Simulation summary

MACE-MPA-0 (machine-learned potential) predicts that Ti2In (space group No. 63) has a ΔEf of -0.12 eV atom⁻¹.
As measured, Ni2MnSn (Fm-3m) has a formation enthalpy of -118.8 kJ/mol (298 K, direct reaction calorimetry). r2SCAN+rVV10, corrected for spin-orbit coupling predicts that Heusler Ni2MnSn has a ΔEf of -0.26 eV atom⁻¹.
r2SCAN predicts that Cu6Cr3RhMo4O24 (space group C2/c) has a ΔEf of -1.65 eV atom⁻¹.
r2SCAN predicts that La3NiSn (space group P63/mmc) has a ΔEf of -0.49 eV atom⁻¹.